Computed values

We ran DFT (r2SCAN) on Sc3TiN4 (Cmmm) and found that its shear modulus is 183 GPa and its Young's modulus is 436 GPa.
We ran DFT (r2SCAN) on the 119Sn Mössbauer resonance in BiHfSnO6 (P42nm) and found that its isomer shift against CaSnO3 or SnO2 (Sn) is 0.10 mm/s, its quadrupole splitting (Sn) is -0.53 mm/s, its field gradient Vzz (Sn) is 6.21 ×10²¹ V/m² and its field gradient's asymmetry (Sn) is 0.49.
When MnTi3S8 (R-3m) is calculated with r2SCAN+rVV10, the exfoliation energy is 18.6 meV/Å², the exfoliation energy is 61 meV/atom, the exfoliation energy from a better stacking is 20.9 meV/Å², the layer ionisation energy is 6.01 eV and the layer electron affinity is 5.82 eV.
When the 121Sb Mössbauer resonance in Ba2Zn2Sb2O (P63/mmc) is calculated with r2SCAN+rVV10, the isomer shift against InSb (Sb) is 1.32 mm/s, the quadrupole coupling (Sb) is 8.42 mm/s, the field gradient Vzz (Sb) is -19.2 ×10²¹ V/m² and the field gradient's asymmetry (Sb) is 0.00.
We ran rVV10 on BiIn2SbTe6 (Cm) and found that its volume is 33.9 Å³/atom.
When Ca 2p core electrons in CaLaPd (I4mm) (reference: calcium, in space group 225) is calculated with DFT (r2SCAN), the binding energy from the Fermi level is 345.81 eV, the binding energy shift is -0.39 eV, the initial state part of the shift is -0.59 eV and the screening part of the shift is 0.20 eV.
When Y4Ag2AuGa (R-3m) is calculated with DFT (r2SCAN), the elastic constant (C11) is 121 GPa, the elastic constant (C12) is 58.8 GPa, the elastic constant (C13) is 53.5 GPa, the elastic constant (C33) is 126 GPa, the elastic constant (C44) is 29.0 GPa and the elastic constant (C14) is -8.9 GPa.
We ran DFT (LDA) on LiRhSe2 (R3m) (remark: doubtful: it includes the strain energy of another functional's geometry) and found that its formation energy is -0.70 eV/atom.
When LaNiZnSi (R3m) (lattice parameters set to LaNiZnAl values) is calculated with hybrid DFT (HSE06), the computed band gap is 0.00 eV.
We ran r2SCAN shifted to the HSE06 gap on Li4PtCrO6 (C2) and found that its refractive index at long wavelengths is 2.33, its electronic permittivity is 5.42, its refractive index at 589 nm is 2.75, its birefringence at long wavelengths is 0.244, its birefringence at 589 nm is 0.793 and its onset of direct absorption at 1 per μm is 1.96 eV.
We ran DFT-PBEsol on Cd3HgSn4S4 (Cm) (+2% axial strain in the [001] direction) and found that its lowest optical phonon at the zone centre (negative if imaginary) is 24.39 cm⁻¹.
We ran G₀W₀@r2SCAN, plus r2SCAN's shift by spin-orbit coupling on In4(P2S6)3 (P21/c) (after r2SCAN+rVV10 structural relaxation) and found that its computed band gap is 2.89 eV.
When V2SiAs2S2 (P-6m2) is calculated with DFT (LDA), the density of states within about 0.2 eV of the Fermi level is 0.585 states/eV per atom.
We ran DFT (r2SCAN) on BaHgSn (P63/mmc) and found that its electrons per atom (filled shells, Ba 5p) is 6.0, its band centre from the Fermi level (filled shells, Ba 5p) is -14.31 eV, its electrons per atom (filled shells, Hg 5d) is 9.9, its band centre from the Fermi level (filled shells, Hg 5d) is -7.95 eV, its electrons per atom (filled shells, Sn 5s) is 1.7 and its band centre from the Fermi level (filled shells, Sn 5s) is -7.30 eV.
When Y4RuBi (C2/c) is calculated with DFT (r2SCAN), the quadrupole coupling size (Bi) is 297 MHz and the highest NQR line (Bi) is 49.3 MHz.
We ran DFT (r2SCAN) on YCu2B2C (I4/mmm) and found that its states at the Fermi level is 0.21 per eV per atom.
When the (112) surface of TaAs (I41md) is calculated with DFT (r2SCAN), the surface energy is 2.01 J/m2.
When PdTi2S4 (C2/m) is calculated with DFT (r2SCAN), the states at the Fermi level per eV per atom of its element (Pd 4d) is 0.44, the states at the Fermi level per eV per atom of its element (Ti 3d) is 0.29 and the states at the Fermi level per eV per atom of its element (S 3p) is 0.12.
We ran DFT (r2SCAN) on CaPd6Si4 (P-6m2) and found that its field gradient Vzz (Ca) is -1.47 ×10²¹ V/m², its field gradient's asymmetry (Ca) is 0.00, its quadrupole coupling size (Ca) is 1.45 MHz and its highest NQR line (Ca) is 0.311 MHz.
We ran DFT (r2SCAN) on Ba2IrO4 (P21/c) and found that its mean electron effective mass is 47.00 m_e.
When D022 VAl3 is calculated with MACE-MPA-0 (machine-learned potential), the volume is 14.2 Å³/atom.
We ran DFT (r2SCAN) on La3Pd4Zn2 (C2/m) and found that its plasma frequency is 3.04 eV, its rms Fermi velocity is 3.66 ×10⁵ m/s, its resistivity times mean free path is 20.9 ×10⁻¹⁶ Ω m², its lowest plasma frequency is 2.62 eV, its highest plasma frequency is 3.53 eV and its resistivity times mean free path along best axis is 16.9 ×10⁻¹⁶ Ω m².
When NiAl(110) on HfC(110) (rock salt structure) is calculated with r2SCAN+rVV10, the spacing is 2.07 Å.
When Zr_Hf (site 3 of 3) in Hf5TiC6 (P4/mmm) (1 of 20 replaced) is calculated with DFT-PBEsol, the density of states within about 0.4 eV of the Fermi level is 0.151 states/eV per atom.
We ran DFT (r2SCAN) on HfMn2Ga4 (I4/mmm) and found that its plasma frequency is 3.22 eV, its rms Fermi velocity is 4.08 ×10⁵ m/s, its resistivity times mean free path is 21.2 ×10⁻¹⁶ Ω m², its lowest plasma frequency is 3.17 eV, its highest plasma frequency is 3.33 eV and its resistivity times mean free path along best axis is 18.5 ×10⁻¹⁶ Ω m².
When La3Co2Sn3 (C2/m) is calculated with DFT (r2SCAN), the bulk modulus is 63 GPa.
We ran DFT (r2SCAN) on MoB2O6 (C2) and found that its volume is 12.4 Å³/atom.
We ran DFT (r2SCAN) on UIr3B2 (P6/mmm) and found that its net magnetic moment is 0.00 μB/atom.
We ran r2SCAN+U on MnPtAsO6 (C2/c) (at 600 K) and found that its cubic forces at classical thermal displacements percent of harmonic is 18, its four phonon percent of heat carrying phonons scattering is 5 and its tunnelling percent of conductivity is 8.
When Ca4In5Sn2 (P2/m) is calculated with DFT (r2SCAN), the states at the Fermi level is 0.50 per eV per atom.
We ran DFT (r2SCAN) on Sc2AsSe (P63/mmc) (on the lattice of Sc2AsTe) and found that its density of states within about 0.2 eV of the Fermi level is 0.562 states/eV per atom.
We ran DFT (r2SCAN) on hcp In and found that its volume is 26.5 Å³/atom. When In (I4/mmm) is measured, the volume is 26.02 Å³/atom (diffraction).